r2SCAN+U run on chromium jarosite (KCr3(SO4)2(OH)6) (remark: without LO-TO splitting) finished: top optical phonon = 3636 cm-1
GFN1-xTB (tight binding) run on wurtzite gallium monoarsenide (P6_3mc, No. 186) (remark: without LO-TO splitting) finished: top optical phonon = 216 cm-1; vs experiment: GaAs (P63mc): highest zone-centre phonon = 267 cm⁻¹ (nanostructure, Raman scattering at room temperature)
r2SCAN+rVV10 run on CaBi2O4 (C2/m) (remark: without LO-TO splitting) finished: top optical phonon = 514 cm-1
DFT-r2SCAN run on Sn3As4 (I-43d, No. 220) (remark: without LO-TO splitting) finished: top optical phonon = 227 cm-1
DFT-r2SCAN run on Rb2Sn2O3 (R-3m, No. 166) (remark: without LO-TO splitting) finished: top optical phonon = 697 cm-1
r2SCAN+U run on rutile molybdenum(IV) oxide (P4_2/mnm, No. 136) (remark: without LO-TO splitting) finished: top optical phonon = 572 cm-1; vs experiment: MoO2 (monoclinic, P21/c): highest zone-centre phonon = 740 cm⁻¹ (film, Raman spectroscopy)
DFT-PBEsol run on Zr2InZn (P4/mmm) (remark: without LO-TO splitting) finished: top optical phonon = 204 cm-1
WC run on germanium ditelluride (GeTe2) (P-3m1, No. 164), same cell size and shape as PtTe2 (remark: without LO-TO splitting) finished: top optical phonon = 195 cm-1
DFT-r2SCAN run on barium divanadate (Ba2V2O7) (C2/m, No. 12) (remark: without LO-TO splitting) finished: top optical phonon = 908 cm-1
DFT-r2SCAN run on SiPN3 (Cc) (remark: without LO-TO splitting) finished: top optical phonon = 1333 cm-1
DFT-r2SCAN run on germanium(IV) oxide (GeO2) (I-42d, No. 122) (remark: without LO-TO splitting) finished: top optical phonon = 937 cm-1; vs experiment: GeO2 (rutile-type, P42/mnm): highest zone-centre phonon = 873 cm⁻¹ (300 K, micro-Raman spectroscopy)
MEAM (force field) run on L10 VPt, [001] axis strained uniaxially by -2% (remark: without LO-TO splitting) finished: top optical phonon = 548 cm-1
r2SCAN+rVV10 run on CaSb4Te7 (P-3m1, No. 164) (remark: without LO-TO splitting) finished: top optical phonon = 214 cm-1
DFT-PBEsol run on SrSbBiO6 (P312, No. 149), [11-20] axis strained uniaxially by +1.5% (remark: without LO-TO splitting) finished: top optical phonon = 615 cm-1
DFT-r2SCAN run on rhombohedral lanthanum gallium oxide (R-3c, No. 167), +3.6% (0001) biaxial strain (remark: without LO-TO splitting) finished: top optical phonon = 647 cm-1
DFT-r2SCAN run on post-perovskite sodium trifluorozincate (remark: without LO-TO splitting) finished: top optical phonon = 472 cm-1